DFT results

DFT-r2SCAN predicts that anatase TiO₂ (space group I4₁/amd) (300 K) has a lattice thermal conductivity (a) of 12 W/(m K), a lattice thermal conductivity (b) of 12 W/(m K) and a lattice thermal conductivity (c) of 5.8 W/(m K). As measured, TiO2 (I41/amd) has a thermal conductivity of 13.9 W/(m K) (film, 345 nm, in the basal plane, 295 K, beam-offset time-domain thermoreflectance) and a thermal conductivity of 4.3 W/(m K) (film, 345 nm, along c, 295 K, time-domain thermoreflectance).

DFT-r2SCAN gives delta-Ni₂Al₃ (600 K) (remark: metallic, and in good metals electrons carry most of the heat; by r2SCAN, their part is 150 W/(m K) at 300 K; the lattice part leaves out scattering by electrons, so may be too high) a lattice thermal conductivity of 6.4 W/(m K), an isotopically pure lattice thermal conductivity of 6.5 W/(m K), a lattice thermal conductivity in 100 nm grains of 4.7 W/(m K), a lattice thermal diffusivity of 2.2 mm²/s, an isochoric heat capacity of 2.96 MJ/(m³ K) and a heat capacity weighted anharmonic linewidth percent of frequency of 2.2.

DFT-r2SCAN predicts that NiHf₂S₄ (space group Cm) (600 K) has a lattice thermal conductivity (a) of 3.4 W/(m K), a lattice thermal conductivity (b) of 5.0 W/(m K) and a lattice thermal conductivity (c) of 4.3 W/(m K).

DFT-r2SCAN gives Ta₂Co₂GaSb (space group I-42d) (600 K) a lattice thermal conductivity of 7.7 W/(m K), an isotopically pure lattice thermal conductivity of 7.7 W/(m K), a lattice thermal conductivity in 100 nm grains of 5.1 W/(m K), a lattice thermal diffusivity of 3.1 mm²/s, an isochoric heat capacity of 2.49 MJ/(m³ K) and a heat capacity weighted anharmonic linewidth percent of frequency of 1.0.

DFT-r2SCAN gives GeSi (space group C2/m) (at 600 K) a lattice thermal conductivity (a) of 16 W/(m K), a lattice thermal conductivity (b) of 27 W/(m K) and a lattice thermal conductivity (c) of 19 W/(m K).

DFT-r2SCAN predicts that alpha-OsP₄ (300 K) has a lattice thermal conductivity of 21 W/(m K), an isotopically pure lattice thermal conductivity of 21 W/(m K), a lattice thermal conductivity in 100 nm grains of 8.8 W/(m K), a lattice thermal diffusivity of 9.7 mm²/s, an isochoric heat capacity of 2.15 MJ/(m³ K) and a heat capacity weighted anharmonic linewidth percent of frequency of 0.52.

DFT-r2SCAN predicts that Ag₆TeO₆ (space group R-3) (300 K) has a lattice thermal conductivity (a) of 1.3 W/(m K), a lattice thermal conductivity (b) of 1.3 W/(m K) and a lattice thermal conductivity (c) of 0.86 W/(m K).

DFT-r2SCAN predicts that chalcopyrite-type LiPN₂ (300 K) has a lattice thermal conductivity (a) of 42 W/(m K), a lattice thermal conductivity (b) of 42 W/(m K) and a lattice thermal conductivity (c) of 47 W/(m K).

DFT-r2SCAN gives CaGeO₃ (space group C2/c) (300 K) a lattice thermal conductivity of 4.9 W/(m K), an isotopically pure lattice thermal conductivity of 4.9 W/(m K), a lattice thermal conductivity in 100 nm grains of 3.7 W/(m K), a lattice thermal diffusivity of 2.1 mm²/s, an isochoric heat capacity of 2.33 MJ/(m³ K) and a heat capacity weighted anharmonic linewidth percent of frequency of 1.9.

r2SCAN+rVV10 gives Sr2SiSe2S2 (space group P21/m) (at 300 K) a lattice thermal conductivity (a) of 0.81 W/(m K), a lattice thermal conductivity (b) of 1.0 W/(m K) and a lattice thermal conductivity (c) of 0.92 W/(m K).

DFT-r2SCAN predicts that Sr₃BiRhO₆ (space group R-3c) (300 K) has a lattice thermal conductivity of 3.3 W/(m K), an isotopically pure lattice thermal conductivity of 3.3 W/(m K), a lattice thermal conductivity in 100 nm grains of 2.5 W/(m K), a lattice thermal diffusivity of 1.4 mm²/s, an isochoric heat capacity of 2.42 MJ/(m³ K) and a heat capacity weighted anharmonic linewidth percent of frequency of 2.5.

DFT-r2SCAN gives beta-CdP₂ (600 K) a lattice thermal conductivity (a) of 4.1 W/(m K), a lattice thermal conductivity (b) of 4.1 W/(m K) and a lattice thermal conductivity (c) of 3.4 W/(m K).

DFT-r2SCAN gives GeS₂ (space group I-42d) (300 K) a lattice thermal conductivity of 7.4 W/(m K), an isotopically pure lattice thermal conductivity of 7.6 W/(m K), a lattice thermal conductivity in 100 nm grains of 4.8 W/(m K), a lattice thermal diffusivity of 4.9 mm²/s, an isochoric heat capacity of 1.50 MJ/(m³ K) and a heat capacity weighted anharmonic linewidth percent of frequency of 0.63.

r2SCAN+rVV10 gives AgGaSiSe₄ (space group I-4) (300 K) a lattice thermal conductivity of 2.1 W/(m K), an isotopically pure lattice thermal conductivity of 2.1 W/(m K), a lattice thermal conductivity in 100 nm grains of 1.3 W/(m K), a lattice thermal diffusivity of 1.4 mm²/s, an isochoric heat capacity of 1.54 MJ/(m³ K) and a heat capacity weighted anharmonic linewidth percent of frequency of 2.4.

DFT-r2SCAN gives Cs₂Al₂O(PO₄)₂ (space group P-1) (300 K) a lattice thermal conductivity (c) of 0.75 W/(m K).

DFT-r2SCAN predicts that CaMg₂AsP (space group P3m1) (300 K) has a lattice thermal conductivity of 5.9 W/(m K), an isotopically pure lattice thermal conductivity of 6.0 W/(m K), a lattice thermal conductivity in 100 nm grains of 4.2 W/(m K), a lattice thermal diffusivity of 3.5 mm²/s, an isochoric heat capacity of 1.68 MJ/(m³ K) and a heat capacity weighted anharmonic linewidth percent of frequency of 1.1.

r2SCAN+rVV10 gives alpha-NaFeO2-type KBiSe₂ (300 K) a lattice thermal conductivity (a) of 2.0 W/(m K), a lattice thermal conductivity (b) of 2.0 W/(m K) and a lattice thermal conductivity (c) of 1.4 W/(m K).

DFT-r2SCAN predicts that BaWO₄-II (300 K) has a lattice thermal conductivity of 1.2 W/(m K), an isotopically pure lattice thermal conductivity of 1.2 W/(m K), a lattice thermal conductivity in 100 nm grains of 1.0 W/(m K), a lattice thermal diffusivity of 0.54 mm²/s, an isochoric heat capacity of 2.14 MJ/(m³ K) and a heat capacity weighted anharmonic linewidth percent of frequency of 2.8. In the lab, BaWO4 (I41/a) shows a thermal conductivity of 3 W/(m K) (single crystal, 298 K).

DFT-r2SCAN gives Ga₅P₃Te₂S (space group Pmm2) (300 K) a lattice thermal conductivity (a) of 18 W/(m K), a lattice thermal conductivity (b) of 11 W/(m K) and a lattice thermal conductivity (c) of 9.1 W/(m K).

r2SCAN+U gives CuNiF₄ (space group P2₁/c) (300 K) a lattice thermal conductivity (a) of 7.7 W/(m K), a lattice thermal conductivity (b) of 5.7 W/(m K) and a lattice thermal conductivity (c) of 5.3 W/(m K).

r2SCAN+U gives V3Si2O8 (space group Pc) (at 600 K) a lattice thermal conductivity (a) of 7.1 W/(m K), a lattice thermal conductivity (b) of 7.1 W/(m K) and a lattice thermal conductivity (c) of 7.0 W/(m K).

r2SCAN+U predicts that Lu₂Co(SO₄)₂(TeO₃)₂ (space group P-1) (600 K) has a lattice thermal conductivity of 1.2 W/(m K), an isotopically pure lattice thermal conductivity of 1.2 W/(m K), a lattice thermal conductivity in 100 nm grains of 1.1 W/(m K), a lattice thermal diffusivity of 0.47 mm²/s, an isochoric heat capacity of 2.59 MJ/(m³ K) and a heat capacity weighted anharmonic linewidth percent of frequency of 6.7.

DFT-r2SCAN predicts that Y2CSe (space group R3m) (at 300 K) has a lattice thermal conductivity (a) of 10 W/(m K), a lattice thermal conductivity (b) of 10 W/(m K) and a lattice thermal conductivity (c) of 8.1 W/(m K).

DFT-r2SCAN gives RbGaH₂ (space group Pnma) (300 K) a lattice thermal conductivity (a) of 0.79 W/(m K), a lattice thermal conductivity (b) of 2.9 W/(m K) and a lattice thermal conductivity (c) of 1.1 W/(m K).

r2SCAN+rVV10 gives Ac2SiI2 (space group R-3m) (at 300 K) a lattice thermal conductivity of 2.8 W/(m K), an isotopically pure lattice thermal conductivity of 2.8 W/(m K), a lattice thermal conductivity in 100 nm grains of 1.9 W/(m K), a lattice thermal diffusivity of 2.8 mm²/s, an isochoric heat capacity of 0.98 MJ/(m³ K) and a heat capacity weighted anharmonic linewidth percent of frequency of 2.1.

DFT-r2SCAN predicts that Ca₂PN₃ (space group Cmce) (300 K) has a lattice thermal conductivity of 7.4 W/(m K), an isotopically pure lattice thermal conductivity of 7.4 W/(m K), a lattice thermal conductivity in 100 nm grains of 5.2 W/(m K), a lattice thermal diffusivity of 3.2 mm²/s, an isochoric heat capacity of 2.31 MJ/(m³ K) and a heat capacity weighted anharmonic linewidth percent of frequency of 1.4.

DFT-r2SCAN predicts that BaCaF2 (space group R-3m) (at 300 K) (remark: metallic, and in good metals electrons carry most of the heat; the lattice part leaves out scattering by electrons, so may be too high) has a lattice thermal conductivity of 5.2 W/(m K), an isotopically pure lattice thermal conductivity of 5.2 W/(m K), a lattice thermal conductivity in 100 nm grains of 2.9 W/(m K), a lattice thermal diffusivity of 3.5 mm²/s, an isochoric heat capacity of 1.47 MJ/(m³ K) and a heat capacity weighted anharmonic linewidth percent of frequency of 2.0.

DFT-r2SCAN gives AgCuHgGeS4 (space group I-4) (at 300 K) a lattice thermal conductivity (a) of 0.89 W/(m K), a lattice thermal conductivity (b) of 0.89 W/(m K) and a lattice thermal conductivity (c) of 0.68 W/(m K).

DFT-r2SCAN predicts that In₂S₃ (space group R-3) (300 K) has a lattice thermal conductivity of 2.1 W/(m K), an isotopically pure lattice thermal conductivity of 2.1 W/(m K), a lattice thermal conductivity in 100 nm grains of 1.4 W/(m K), a lattice thermal diffusivity of 1.3 mm²/s, an isochoric heat capacity of 1.66 MJ/(m³ K) and a heat capacity weighted anharmonic linewidth percent of frequency of 4.5.

DFT-r2SCAN gives Sn7GeO16 (space group Immm) (at 600 K) a lattice thermal conductivity (a) of 12 W/(m K), a lattice thermal conductivity (b) of 11 W/(m K) and a lattice thermal conductivity (c) of 14 W/(m K).

r2SCAN+U gives MgTi2VO6 (space group R3) (at 600 K) a lattice thermal conductivity of 5.8 W/(m K), an isotopically pure lattice thermal conductivity of 5.9 W/(m K), a lattice thermal conductivity in 100 nm grains of 4.7 W/(m K), a lattice thermal diffusivity of 1.6 mm²/s, an isochoric heat capacity of 3.71 MJ/(m³ K) and a heat capacity weighted anharmonic linewidth percent of frequency of 3.0.

DFT-r2SCAN gives defect chalcopyrite HgAl₂Se₄ (300 K) a lattice thermal conductivity of 2.1 W/(m K), an isotopically pure lattice thermal conductivity of 2.1 W/(m K), a lattice thermal conductivity in 100 nm grains of 1.1 W/(m K), a lattice thermal diffusivity of 1.4 mm²/s, an isochoric heat capacity of 1.46 MJ/(m³ K) and a heat capacity weighted anharmonic linewidth percent of frequency of 2.1.